First-principles data

hexagonal Gd3CuGeS7 (space group P63) / r2SCAN / θCW: -5.2 K
rhombohedral Ba4N2FI (space group R-3m) / PBEsol0 / mean atomic volume: 26 Å³/atom
trigonal magnesium carbonate (MgCO3) (space group P321) / PBEsol / lowest ω_opt(Γ) (< 0 if imaginary): 126.2 cm^-1 / direction-averaged lattice contribution to the thermal conductivity at room temperature: 9.083 W m-1 K-1 / basal-plane (⊥ c) lattice thermal conductivity at room temperature: 9.547 W m-1 K-1 / lattice thermal conductivity in the c direction at room temperature: 8.157 W m-1 K-1 / κl,avg (300 K, no isotope scattering): 9.174 W m-1 K-1; vs measured: MgCO3 (R-3c): thermal conductivity = 7.95 W/(m K) (polycrystal, 99% dense, 308 K, measured on a machined disk); MgCO3 (magnesite, R-3c): thermal conductivity = 5.83 W/(m K) (polycrystal, 298 K)
monoclinic PtAg4 (space group C2/m) / r2SCAN (remark: metallic, and in good metals electrons carry most of the heat) / K/μ: 3.51 / longitudinal speed of sound: 3.75 km s⁻¹ / shear wave velocity: 1.70 km s⁻¹ / Debye velocity: 1.92 km s⁻¹ / ΘD: 223 K / lower limit of lattice thermal conductivity: 0.61 W m-1 K-1
tetragonal CrGeMoO6 (space group P42nm) / r2SCAN+U / theoretical Eg^dir: 1.42 eV
tetragonal ZrAgSn2 (space group P4/nmm) / PBEsol with spin–orbit coupling / ρ(300 K): 30 μΩ·cm
wurtzstannite copper zinc silicon selenide, Zn(Cu), in the growth environment that most promotes this defect / r2SCAN with HSE06 band edges / formation energy with the Fermi level at midgap: 0.81 eV
trigonal In2Te (space group P-3m1), (0001) facet / r2SCAN+rVV10 / surface formation energy: 0.1 J/m²
monoclinic Cu2MgV2O8 (space group C2/m) / r2SCAN / energy above the ground-state hull: 27 meV per atom / E_coh: 5.27 eV atom⁻¹ / density: 4.35 g/cm3
orthorhombic copper(I) chromite (CuCrO2) (space group Cmcm), -1.5% uniaxial strain parallel to [100] / PBEsol / mean atomic volume: 10 Å³/atom; vs measured: unstrained CuCrO2 (R-3m): volume = 10.91 Å³/atom (diffraction)
Ruddlesden-Popper Sr2ZrO4, electron carriers / HSE06 with spin–orbit coupling / thermopower S with 1e+18 carriers/cm³ at room temperature: -516 μV/K / thermopower S with 1e+19 carriers/cm³ at room temperature: -319 μV/K / thermopower S with 1e+20 carriers/cm³ at room temperature: -130 μV/K / thermopower S with 1e+21 carriers/cm³ at room temperature: -17 μV/K
CrCo2Ru (space group P4/mmm) / r2SCAN / magnitude of the Co quadrupole coupling constant: 15.6 MHz / highest Co NQR frequency: 3.16 MHz / ruthenium electric field gradient (Vzz): -5.26 ×10²¹ V/m² / EFG asymmetry parameter η at the Ru site: 0.00 / magnitude of the Ru quadrupole coupling constant: 58.5 MHz / highest Ru NQR frequency: 17.5 MHz